Computed values

* Cs₃NbCl₈ (P6₃mc, no. 186): r2SCAN+rVV10 volume 32 Å³/atom
* Y₂Rh₂Co (Immm, no. 71), at p = 15 GPa: GGA-PBEsol volume 17 Å³/atom
* ordered TiSb₀.₅As₀.₂₅P₀.₂₅ (P3̄m1, no. 164): r²SCAN volume 19 Å³/atom
* Al₂B₄As₃PSb₂ (Cm, no. 8): r²SCAN volume 18 Å³/atom
* silver(II) oxide (AgO) (P2₁/c, no. 14): r²SCAN volume 14 Å³/atom [experimental value: volume = 13.33 Å³/atom (diffraction)]
* AgSc2AsSe2 (I-4m2): vdW-DF3-opt2 volume 27 Å³/atom
* Pd12Cu6Sn (R-3): r²SCAN volume 14 Å³/atom
* Na₂V₃O₇ (P3̄1c, no. 163): r2SCAN+U volume 14 Å³/atom [experimental value: Na2V3O7 (P31c): volume = 13.60 Å³/atom (diffraction)]
* NiInSn (F4̄3m, no. 216): MS-PBEl volume 20 Å³/atom
* MoRu₂B₄ (Immm, no. 71): LDA volume 9 Å³/atom
* HfSnO₄ (P2/c, no. 13): r²SCAN volume 12 Å³/atom
* C₆H₄N₂O₄ (P2₁/c, no. 14), at p = 4.5 GPa: r2SCAN+D4 volume 9 Å³/atom [experimental value: C6H4N2O4 (P21/c) at ambient pressure: volume = 10.42 Å³/atom (diffraction)]
* ScRh2Ag (P4/mmm): LDA volume 15 Å³/atom
* Sc2NiTl (P4/mmm): MS0 volume 19 Å³/atom
* Nd₂NiAl₄Ge₂ (I4/mmm, no. 139): r²SCAN volume 19 Å³/atom
* LaYCN2O2 (P3m1), at 5 GPa: HSE06 volume 15 Å³/atom